Q: What does r2SCAN give for a random alloy of Hf3.75Y1.25Ge4 (space group Pnma) (remark: The cell didn't keep the structure that is given, since it was strained by 7%, so its values are those of a distorted form)?
A: The volume is 19.8 Å³ per atom.

Q: What does r2SCAN-L give for Pb₄CdS₃Se₂ (space group I4mm, #107)?
A: The volume is 26.8 Å³ per atom.

Q: What does PBEsol give for GeS₂ (germanium disulphide) (space group I4̄2d, #122) ((110) plane strained biaxially by +2.4%)?
A: The volume is 24.0 Å³ per atom.
In experiments on unstrained GeS2 (I-42d), the volume is 22.88 Å³/atom (diffraction).

Task: estimate the optB88-vdW result for Hf₂ZrRh (space group P4/mmm, #123).
Answer: volume 19.8 Å³ per atom

Q: What does PET-OMat-S+D3(BJ) (machine-learned potential) give for CaGa₂SSe₃ (space group P1, #1)?
A: The volume is 24.8 Å³ per atom.

Task: estimate the r2SCAN result for FrGa₃ (space group I4̄m2, #119).
Answer: volume 27.0 Å³ per atom

Q: What does r2SCAN give for RbK₃Lu₃HfO₇N (space group Pmn2₁, #31)?
A: The volume is 15.3 Å³ per atom.

Task: estimate the r2SCAN result for VFe4Ni3 (space group Immm).
Answer: volume 11.6 Å³ per atom

Task: estimate the r2SCAN+rVV10 result for CsBaBr₃ (space group R3̄c, #167).
Answer: volume 45.0 Å³ per atom

Task: estimate the MS0 result for ordered Ta₀.₅Nb₀.₅Pt₄ (space group P4/m, #83).
Answer: volume 15.1 Å³ per atom

Q: What does r2SCAN+U give for CaTiF₅ (space group C2/c, #15)?
A: The volume is 14.9 Å³ per atom.
As measured, CaTiF5 (C2/c) has a volume of 14.94 Å³/atom (293 K, diffraction).

Q: What does PBEsol give for trigonal potassium germanium fluoride?
A: The volume is 14.2 Å³ per atom.
Measurements on it find a volume of 14.13 Å³/atom (diffraction).

Task: estimate the r2SCAN+rVV10 result for RbGaS₂ (space group C2/c, #15).
Answer: volume 25.9 Å³ per atom
When RbGaS2 (C2/c) is measured, the volume is 26.01 Å³/atom (293 K, diffraction).

Task: estimate the r2SCANh result for BaSmCuS3 (space group Cmcm).
Answer: volume 23.9 Å³ per atom

Task: estimate the revTPSS result for ordered Si₀.₅Ge₀.₅ (space group P6₃mc, #186).
Answer: volume 21.5 Å³ per atom

Q: What does r2SCAN give for KHgScF₆ (space group P3̄1c, #163)?
A: The volume is 17.6 Å³ per atom.

Task: estimate the PBEsol result for CsRbCd2Bi2 (space group P4mm).
Answer: volume 36.5 Å³ per atom

Task: estimate the r2SCAN+rVV10 result for KNa₄SnSb₃ (space group P2₁/c, #14).
Answer: volume 30.6 Å³ per atom

Q: What does r2SCAN give for Ag₆Ge₄Si₄BP₁₃ (space group I4̄, #82)?
A: The volume is 18.4 Å³ per atom.

Task: estimate the r2SCAN result for a random solid solution of CoZr₀.₅Ga₀.₅ (space group Pm3̄m, #221).
Answer: volume 14.0 Å³ per atom

Task: estimate the HSE06 result for Rb₂TiBrCl₅ (space group I4mm, #107) (uniaxial [110] strain of +0.75%).
Answer: volume 29.9 Å³ per atom

Task: estimate the PBEsol result for In₂Al₂N₃As (space group Pmm2, #25).
Answer: volume 15.3 Å³ per atom

Task: estimate the r2SCAN+rVV10 result for AgRhBr₄ (space group C2/m, #12).
Answer: volume 25.2 Å³ per atom

Task: estimate the r2SCAN-L result for TiNb₅ (space group C2/m, #12).
Answer: volume 18.0 Å³ per atom